Calculated properties

Compound, Symmetry, Method, Remark, Result, measured
rhombohedral NaBS2, "R-3c, rhombohedral", HSE06, -, "calculated smallest direct band-gap energy E_g,dir 3.49 eV; calculated E_gap with SO coupling 3.48 eV", -
LiAmTiO4, P4/nmm, HSE06, -, "calculated smallest direct band-gap energy E_g,dir 1.89 eV", -
triclinic C24H16Cl4I2N4O4Ru2, "P-1, triclinic", HSE06, -, "calculated smallest direct band-gap energy E_g,dir 3.20 eV; calculated E_gap with SO coupling 3.03 eV; calculated direct band gap with SOC 3.06 eV", -
monoclinic Li3PmSm2Te6, "C2/m, monoclinic", r²SCAN+rVV10, 4f levels left out, "calculated smallest direct band-gap energy E_g,dir 1.71 eV; calculated E_gap with SO coupling 0.80 eV; calculated direct band gap with SOC 1.63 eV", -
sillenite Bi12TiO20, -, HSEsol, -, "calculated smallest direct band-gap energy E_g,dir 3.92 eV", -
La2Be2O5, C2/c, HSE06, -, "calculated smallest direct band-gap energy E_g,dir 5.72 eV; calculated E_gap with SO coupling 5.69 eV", -
monoclinic Sr2CdIrO6, "C2/m, monoclinic", HSE06, -, "calculated smallest direct band-gap energy E_g,dir 2.11 eV", -
hardystonite (Ca2ZnSi2O7), -, r²SCANh, -, "calculated smallest direct band-gap energy E_g,dir 5.98 eV", -
trigonal MgZnNiTi3O9, "P3, trigonal", HSE06, -, "calculated smallest direct band-gap energy E_g,dir 4.51 eV", -
trigonal CaInPuBr6, "P-31c, trigonal", r²SCAN+U, -, "calculated smallest direct band-gap energy E_g,dir 1.81 eV; calculated E_gap with SO coupling 1.74 eV", -
Li2CuRuF8, Cmmm, HSE06, -, "calculated smallest direct band-gap energy E_g,dir 2.79 eV", -
tetragonal BaLaV2O6, "P4/nmm, tetragonal", HSE06, -, "calculated smallest direct band-gap energy E_g,dir 2.07 eV; volumetric mass density 6.53 g/cm3; signed distance to the hull of all other phases (positive above) 25 meV per atom", -
orthorhombic Er3InS6, "Pnnm, orthorhombic", HSE06, 4f levels left out, "calculated smallest direct band-gap energy E_g,dir 1.83 eV; calculated E_gap with SO coupling 1.81 eV", -
scheelite ThGeO4, -, HSE06, -, "calculated smallest direct band-gap energy E_g,dir 6.08 eV; calculated E_gap with SO coupling 6.03 eV; calculated direct band gap with SOC 6.03 eV", -
triclinic CuSO4, "P-1, triclinic", r²SCAN+U, -, "calculated smallest direct band-gap energy E_g,dir 2.18 eV", -
triclinic LiPuO2(PO4), "P-1, triclinic", r2SCAN, -, "calculated smallest direct band-gap energy E_g,dir 1.50 eV; calculated E_gap with SO coupling 1.39 eV", -
Ca2VO4, Pbam, GW (G0W0@r²SCAN), -, "calculated smallest direct band-gap energy E_g,dir 2.43 eV; calculated E_gap with SO coupling 2.31 eV; energy separation between the spin-up and spin-down valence band maxima 1.91 eV; abs(E_CBM↑ − E_CBM↓) 0.58 eV; Z factor at the valence band edge 0.70; QP weight at the CBM 0.70", -
monoclinic C13H13NO2, "P21, monoclinic", HSE06, -, "calculated smallest direct band-gap energy E_g,dir 3.81 eV; calculated E_gap with SO coupling 3.71 eV", -
orthorhombic BaHgSnS4, "Ama2, orthorhombic", HSE06, -, "calculated smallest direct band-gap energy E_g,dir 2.93 eV; calculated E_gap with SO coupling 2.92 eV; volumetric mass density 4.83 g/cm3; signed distance to the hull of all other phases (positive above) -29 meV per atom", "band gap 2.77 eV (powder); BaHgSnS4 (phase not stated): density 4.96 g/cm³ (orthorhombic, experimental density)"
1T-SnSe2, P-3m1, r²SCAN+rVV10, -, "calculated smallest direct band-gap energy E_g,dir 1.45 eV; calculated E_gap with SO coupling 0.87 eV", "smallest direct gap 1.62 eV (CdI2 type (C6), direct transition, optical absorption), band gap 1.31 eV (indirect absorption edge at 5-300 K)"
monoclinic C24H30CdN4O10S2, "C2, monoclinic", HSE06, -, "calculated smallest direct band-gap energy E_g,dir 5.14 eV; calculated E_gap with SO coupling 5.14 eV", -
tetragonal BiTeF, "P4/nmm, tetragonal", HSE06, -, "calculated smallest direct band-gap energy E_g,dir 0.87 eV", -
tetragonal UH4I5, "I4, tetragonal", HSE06, -, "calculated smallest direct band-gap energy E_g,dir 1.63 eV", -
YCrO3, Pnma, HSE06, -, "calculated smallest direct band-gap energy E_g,dir 4.51 eV; calculated E_gap with SO coupling 4.42 eV", -